Simulation summary

| crystal | space group | case | functional | result | measured |
|---|---|---|---|---|---|
| MgZn4O5 | I4/mmm | +1.5% biaxial strain in the (100) plane | GGA-PBEsol | lowest ω_opt(Γ) (< 0 if imaginary) 88.01 cm^-1; average lattice thermal conductivity at 300 K 7.601 W/mK; in-plane (⊥ c) lattice thermal conductivity at 300 K 8.143 W/mK; mean κ_lat of the monoisotopic crystal at T = 300 K 7.668 W/mK | - |
| rhombohedral In₄SSeTe₂ | R3m | - | PET-MAD-S 1.6+D3(BJ) (machine-learned potential) | lowest ω_opt(Γ) (< 0 if imaginary) 19.89 cm^-1 | - |
| 2H-tungsten diselenide | - | +2.25% (0001) biaxial strain, out-of-plane dimension fixed | PET-OMat-S+D3(BJ) (machine-learned potential) | lowest ω_opt(Γ) (< 0 if imaginary) 19.41 cm^-1 | - |
| trigonal Mo₂S₅Te₃Ti₂ | P3m1 | +2.25% uniaxial deformation along [11̄00] | r2SCAN+D3(BJ) | lowest ω_opt(Γ) (< 0 if imaginary) 15.54 cm^-1 | - |
| W4RhAl5 | P4/m | - | PET-OMAD-S (machine-learned potential) | lowest ω_opt(Γ) (< 0 if imaginary) 48.92 cm^-1 | - |
| hexagonal InMnO₃ | P6₃/mmc | at a pressure of 3 GPa | SevenNet-l3i5 (machine-learned potential) | lowest ω_opt(Γ) (< 0 if imaginary) 80.15 cm^-1 | - |
| γ-indium monoselenide | - | - | vdW-DF2 | lowest ω_opt(Γ) (< 0 if imaginary) 36.50 cm^-1 | - |
| MgHfN2 | R-3m | - | GGA-PBEsol | lowest ω_opt(Γ) (< 0 if imaginary) 160.9 cm^-1 | - |
| orthorhombic TaTi₂ | Cmmm | - | PET-OMat-S (machine-learned potential) | lowest ω_opt(Γ) (< 0 if imaginary) -94.35 cm^-1 | - |
| hexagonal B₂Co₃Y | P6/mmm | - | r²SCAN | lowest ω_opt(Γ) (< 0 if imaginary) 169.8 cm^-1 | - |
| cubic NbV₄Zr | F4̄3m | -0.5% uniaxial deformation along [111] | GGA-PBEsol | lowest ω_opt(Γ) (< 0 if imaginary) 172.2 cm^-1 | - |
| rhombohedral Al₄InP₄Sb | R3m | +3% axial strain along [112̄0] at fixed cross-section | PET-OMat-S (machine-learned potential) | lowest ω_opt(Γ) (< 0 if imaginary) 40.45 cm^-1 | - |
| CaRh2TlPb | I4mm | at 5 GPa | GGA-PBEsol | lowest ω_opt(Γ) (< 0 if imaginary) 45.21 cm^-1 | - |
| CaCdGe | P4/nmm | on the lattice of CaMgGe | r²SCAN | lowest ω_opt(Γ) (< 0 if imaginary) 81.72 cm^-1 | - |
| trigonal Al₃In₃N₂Sb₄ | P3m1 | - | GGA-PBEsol | lowest ω_opt(Γ) (< 0 if imaginary) -141.9 cm^-1 | - |
| YAg5 | F-43m | - | HISS | lowest ω_opt(Γ) (< 0 if imaginary) 43.83 cm^-1 | - |
| cubic MnPd₇ | Fm3̄m | keeping the MnFe₇ lattice | r²SCAN | lowest ω_opt(Γ) (< 0 if imaginary) 121.3 cm^-1 | - |
| tetragonal Cs₃RbTe₂ | P4̄m2 | - | HSE06 | lowest ω_opt(Γ) (< 0 if imaginary) 36.24 cm^-1 | - |
| NaCl-type strontium oxide | - | under biaxial strain of -2.4% in the (110) plane | r²SCAN | lowest ω_opt(Γ) (< 0 if imaginary) 214.4 cm^-1 | - |
| triclinic AgCuHgSeSiTe₃ | P1 | - | PET-OMAD-S (machine-learned potential) | lowest ω_opt(Γ) (< 0 if imaginary) 22.95 cm^-1 | - |
| cubic CuHf₂Ru | Fm3̄m | +0.8% uniaxial deformation along [110] | PET-OMAD-S (machine-learned potential) | lowest ω_opt(Γ) (< 0 if imaginary) 91.21 cm^-1 | - |
| orthorhombic Al₂In₂Sb₅Tl | Imm2 | - | PET-OMat-S (machine-learned potential) | lowest ω_opt(Γ) (< 0 if imaginary) 24.44 cm^-1 | - |
| SnGe2Te6 | C2/c | - | r²SCAN | lowest ω_opt(Γ) (< 0 if imaginary) 22.94 cm^-1 | - |
| NaZnCl3 | R-3 | - | LDA | lowest ω_opt(Γ) (< 0 if imaginary) 75.20 cm^-1 | - |
| PbGeTe4 | I422 | -0.5% biaxial strain in the (001) plane | GGA-PBEsol | lowest ω_opt(Γ) (< 0 if imaginary) -85.90 cm^-1 | - |
| orthorhombic B₂NP | Pmn2₁ | - | PET-OMat-S (machine-learned potential) | lowest ω_opt(Γ) (< 0 if imaginary) 236.9 cm^-1; average lattice thermal conductivity at 300 K 66.37 W/mK; mean κ_lat of the monoisotopic crystal at T = 300 K 70.24 W/mK | - |
| wurtzite ZnO | P63mc | +0.5% uniaxial strain along [1-100] | GGA-PBEsol | lowest ω_opt(Γ) (< 0 if imaginary) 88.45 cm^-1; average lattice thermal conductivity at 300 K 46.19 W/mK; in-plane (⊥ c) lattice thermal conductivity at 300 K 44.78 W/mK; lattice contribution to the c-axis thermal conductivity at 300 K 49.00 W/mK; mean κ_lat of the monoisotopic crystal at T = 300 K 51.15 W/mK | unstrained ZnO (P63mc): thermal conductivity = 42 W/(m K) (in the basal plane, 295 K, time-domain thermoreflectance), thermal conductivity = 54 W/(m K) (single crystal, along c, 300 K); unstrained ZnO (wurtzite, P63mc): thermal conductivity = 60 W/(m K) (300 K) |
| tetragonal AgLiY₂ | P4/mmm | - | GGA-PBEsol | lowest ω_opt(Γ) (< 0 if imaginary) 86.20 cm^-1 | - |
| In3GaSe2S2 | R3m | - | r2SCAN+D3(BJ)-ATM | lowest ω_opt(Γ) (< 0 if imaginary) 18.24 cm^-1 | - |
| Mg3Zr2 | R-3m | - | r²SCAN | lowest ω_opt(Γ) (< 0 if imaginary) 64.72 cm^-1 | - |
| monoclinic AlBN₂ | Cm | under biaxial strain of -1.5% in the (001) plane | r2SCAN+rVV10 | lowest ω_opt(Γ) (< 0 if imaginary) 244.6 cm^-1; average lattice thermal conductivity at 300 K 229.8 W/mK; mean κ_lat of the monoisotopic crystal at T = 300 K 237.8 W/mK | - |
| tetragonal CoLuOP | P4/nmm | under biaxial strain of -1.5% in the (001) plane | GGA-PBEsol | lowest ω_opt(Γ) (< 0 if imaginary) 75.56 cm^-1 | - |